formula & space group & system & functional & remark & result & experiment \\
\hline
MnNa$_3$Se$_6$Y$_2$ & No. 12 & - & r2SCAN & - & computed band gap 0.00 eV & - \\
CrFe2Pd & Fm-3m & - & PBEsol & not the ground state; doubtful & formation energy 0.26 eV/atom & - \\
Ca6IrZn2 & P21/c & - & r2SCAN & - & computed band gap with spin-orbit coupling 0.00 eV & - \\
Ru$_5$SiV$_4$ & No. 123 & - & r2SCAN & - & mean Bader basin volume (V) 9.2 Å³; mean Bader basin volume (Ru) 17.0 Å³; mean Bader basin volume (Si) 10.2 Å³ & - \\
Br$_6$CuKTl & No. 1 & - & r²SCAN+rVV10 & - & energy above hull 44 meV/atom; cohesive energy 2.62 eV/atom; density 4.54 g/cm³; formation energy with spin-orbit coupling -0.802 eV/atom & - \\
Li2CeO3 & Cmmm & - & HSE06 & - & computed least direct gap 4.45 eV; computed band gap with spin-orbit coupling 4.17 eV; computed least direct gap with spin-orbit coupling 4.30 eV & - \\
Mn$_2$NbO$_{24}$P$_6$V$_3$ & No. 1 & - & r²SCAN+U & - & elastic constant (C44) 58.9 GPa; elastic constant (C55) 55.8 GPa; elastic constant (C66) 52.9 GPa; elastic constant (C14) 3.2 GPa; elastic constant (C15) 8.8 GPa; elastic constant (C16) -6.1 GPa & - \\
RuV$_2$W & No. 123 & - & r2SCAN & - & highest NQR line (Ru) 14.8 MHz & - \\
BrH$_2$IRb$_4$ & No. 10 & - & HSE06 & - & computed least direct gap 4.39 eV; computed band gap with spin-orbit coupling 4.30 eV; computed least direct gap with spin-orbit coupling 4.38 eV & - \\
MgCdSe2 & P-4m2 & Se on Cd's site, in the growth that favours it most & r²SCAN+rVV10 with HSE06 band edges & - & formation energy with Fermi level in mid gap 1.69 eV & - \\
CrCuNiO$_4$ & No. 74 & - & r²SCAN+U & - & magnetisation 0.50 T; spin polarisation at Fermi level 100 % & - \\
N$_4$Th$_3$ & No. 166 & - & HSEsol & - & formation energy -1.78 eV/atom & formation enthalpy -1290 kJ/mol (298 K, direct measurement of the heat of formation) \\
Ag(111)–monolayer PtTe$_2$ interface & - & - & r²SCAN+rVV10 & - & unrelaxed work of separation 0.966 J/m²; spacing 2.66 Å; work function of the contact 4.39 eV & - \\
Zr4InSiC2 & P-6m2 & neutral Zr vacancy (site 2 of 2), 32-atom cell, from the pure elements & MACE-MPA-0 (machine-learned potential) & - & formation energy 4.22 eV & - \\
rocksalt HRb & No. 225 & rubidium-site vacancy, in equilibrium with the host's decomposition products & r²SCAN+rVV10 with HSE06 band edges & further charges may be stable & formation energy with Fermi level at valence band top (charge +1) 0.07 eV; formation energy with Fermi level at valence band top (charge -1) 3.91 eV & - \\
P$_2$SrZn$_2$ & No. 164 & - & HSE06 with spin–orbit coupling & - & undoped Seebeck coefficient (a, 900 K) -262 μV/K; undoped Seebeck coefficient (c, 900 K) 561 μV/K & - \\
Fe6CoPd12 & R-3 & - & r2SCAN & - & resistivity times mean free path along worst axis 14.0 ×10⁻¹⁶ Ω m²; spin polarisation of current 83 % & - \\
Sc2FeRh & P4/mmm & - & r2SCAN & - & field gradient Vzz (Sc) -0.72 ×10²¹ V/m²; field gradient's asymmetry (Sc) 0.00; quadrupole coupling size (Sc) 3.81 MHz; highest NQR line (Sc) 0.816 MHz; field gradient Vzz (Fe) -3.45 ×10²¹ V/m²; field gradient's asymmetry (Fe) 0.00 & - \\
NaO$_6$SbSr$_3$ & No. 167 & T = 600 K & r2SCAN & - & lattice thermal conductivity (a) 2.4 W/(m K); lattice thermal conductivity (b) 2.4 W/(m K); lattice thermal conductivity (c) 2.8 W/(m K) & - \\
Al$_3$Ru$_2$ & No. 139 & -0.75% uniaxial deformation along [100] & r2SCAN & - & lattice constant c 14.29 Å; density 6.983 g/cm³; mean distance to the nearest neighbour 2.536 Å; shortest distance from Ru to its first shell of neighbours 2.508 Å; longest distance from Ru to its first shell of neighbours 3.084 Å; mean transverse strain 0.202 % & - \\
CsTiON & Pca21 & - & r2SCAN & - & quadrupole coupling size (Ti) 17.8 MHz; highest NQR line (Ti) 3.64 MHz; field gradient Vzz (O) -0.68 ×10²¹ V/m²; field gradient's asymmetry (O) 0.97; quadrupole coupling size (O) 0.422 MHz; highest NQR line (O) 0.112 MHz & - \\
Ca$_3$Cu$_2$Ge$_2$P$_4$ & No. 164 & - & r²SCAN+rVV10 & metallic, and in good metals electrons carry most of the heat & bulk over shear modulus 2.78; longitudinal sound speed 4.69 km/s; transverse sound speed 2.31 km/s; mean sound speed 2.60 km/s; Debye temperature 283 K; minimum lattice thermal conductivity 0.70 W/(m K) & - \\
AsGa$_3$S$_3$ & No. 186 & - & r2SCAN & - & electronic permittivity by r2SCAN 7.03 & - \\
Na2Al2As3 & P21/c & - & HSE06 & - & computed band gap 1.83 eV & - \\